Zn3Pb2S2Te3 (R3m) by TASK -> calculated bandgap 1.18 eV
Ag2CeRb2Se4 (C2/m) by DFT-HSE06 -> calculated bandgap 1.13 eV
rock-salt PbSe (Fm-3m), +2.25% shear strain between [110] and [001] by evGW@r²SCAN -> calculated bandgap 0.68 eV [experimental value: unstrained PbSe (rocksalt, Fm-3m): band gap 0.26 eV (direct)]
Co4Sc4Ge7 (I4/mmm) by DFT-r2SCAN -> calculated bandgap 0.00 eV
SnPtHf (F-43m) by HSE06, corrected for spin-orbit coupling -> calculated bandgap 1.13 eV
Ni2In-type MnFeGe (P63/mmc), +2% uniaxial strain along [1-100] by DFT-PBEsol -> calculated bandgap 0.00 eV
Zn4SiGeO8 (F-43m) by DFT-HSE06 -> calculated bandgap 3.95 eV
C16H13ClN2O3 (Cc) by DFT-HSE06 -> calculated bandgap 3.21 eV
CrCs2Se2S (C2/c) by DFT-HSE06 -> calculated bandgap 0.81 eV
GaBa2Se4 (P21/c) by AM05 -> calculated bandgap 1.09 eV [experimental value: band gap 1.63 eV (UV/vis/NIR diffuse reflectance)]
InVO8Se2 (Pm) by DFT-r2SCAN -> calculated bandgap 2.18 eV
EuNb8O14 (Pbam) by DFT-r2SCAN -> calculated bandgap 0.00 eV
Pt6Hf4Cd3Mg (Pm) by DFT-HSE06 -> calculated bandgap 0.00 eV
CNCl (Pmmn) by DFT-HSE06 -> calculated bandgap 7.14 eV
ZrBa2GeO6 (P4/mmm) by DD-r²SCANH -> calculated bandgap 4.14 eV
PbNa2GeTe4 (I-42m) by DFT-HSE06 -> calculated bandgap 0.86 eV
NiCoPdPt3Si3Ge3 (Pm), 1/1 superlattice by DFT-PBEsol -> calculated bandgap 0.00 eV
Ba6Al2O10 (I4/m) by DD-RSH-CAM with spin-orbit coupling -> calculated bandgap 5.36 eV
La6GeTe5 (C2/m), (010) facet, 13.5 Å thin film by DFT-r2SCAN -> calculated bandgap 0.00 eV
CdZrN2 (R-3m) by WC -> calculated bandgap 1.65 eV
C14H4Se12 (P21), using the C14H4S12 cell parameters by HSE06+D3 -> calculated bandgap 1.60 eV
Y2In3SbTe6 (Cm) by DFT-PBEsol -> calculated bandgap 0.20 eV
FeNi2Au (R-3m) by optPBE-vdW -> calculated bandgap 0.00 eV
CrPbAsO6 (P312) by DFT-HSE06 -> calculated bandgap 0.98 eV
Ga2Sr3O6 (I4/mmm) by DD-r²SCANH with spin-orbit coupling -> calculated bandgap 4.01 eV
CaFeN3 (Pmma) by DFT-HSE06 -> calculated bandgap 0.00 eV
BeKAsO4 (I-4) by DFT-r2SCAN -> calculated bandgap 5.21 eV
Ni0.938Ge0.062O (Fm-3m), random alloy by DFT-HSE06 -> calculated bandgap 2.25 eV
Rh2Cm5O12 (C2/m) by DFT-HSE06 -> calculated bandgap 0.24 eV
Ni2Co2Fe (R-3m), (10-11) facet, 8.5 Å thin film by PBEsol+DMFT -> calculated bandgap 0.00 eV
Dy2O2Te (I4/mmm) by DFT-HSE06 (remark: 4f levels left out) -> calculated bandgap 1.68 eV
Cu2Hf (P6/mmm), (0001) biaxial strain, ε = +1.5% by HSEsol -> calculated bandgap 0.00 eV